## Hf2Co3Ru (R-3m)
r²SCAN + spin-orbit coupling results
spin magnetisation: 0.57 T

## MnCrTiO6 (P42nm)
r²SCAN + spin-orbit coupling results
spin magnetisation: 0.66 T

## CaCrNiP2 (I-4m2)
r²SCAN + spin-orbit coupling results
spin magnetisation: 0.28 T

## Ni7Rh2Cu2 (P-1)
r²SCAN + spin-orbit coupling results
spin magnetisation: 0.64 T

## FeRh4Zn2Si (P4/mmm)
r²SCAN + spin-orbit coupling results
spin magnetisation: 0.51 T

## CdVO3 (Pnma)
r²SCAN + spin-orbit coupling results
spin magnetisation: 0.17 T
measured: net moment = 0.2 μB/atom (roughly, at 2 K, by SQUID magnetometry, on a polycrystal)

## Sc6Fe2Co (Immm)
r²SCAN + spin-orbit coupling results
spin magnetisation: 0.23 T

## FeCoPt3 (P21/m)
r²SCAN + spin-orbit coupling results
spin magnetisation: 1.06 T